Simulation summary

Compound & Symmetry & System & Method & Remark & Result & measured \\
\hline
orthorhombic ordered TiBr$_{0.5}$I$_{2.5}$ & Amm2 & point defect $\mathrm{S_{I}}$ (site 2 of 3), 1 of 20 replaced & r2SCAN+D3(BJ) & doubtful & lattice parameter b 12.38 angstrom; lattice parameter c 7.008 angstrom; average distance from the dopant site to its 2 nearest neighbors 2.279 angstrom & - \\
monoclinic tellurium dioxide & C2 & +3% (100) biaxial strain & r²SCAN & - & lattice parameter b 4.798 angstrom; lattice parameter c 5.523 angstrom; density ρ 5.393 g/cm³; mean NN distance 1.886 angstrom; longest center-to-vertex distance in the Te coordination polyhedron 1.981 angstrom; lattice strain Δd/d$_0$ of the (100) planes -2.947 % & unstrained TeO2 (phase not stated): density 5.91 g/cm³ (one of two forms listed, form not named) \\
orthorhombic VAu$_2$ & Cmcm & - & PBEsol & - & lattice parameter b 4.794 angstrom; lattice parameter c 4.794 angstrom; density ρ 15.15 g/cm³; mean NN distance 2.764 angstrom & a = 8.482, b = 4.81, c = 4.684 Å (diffraction, on the paper's own axes) \\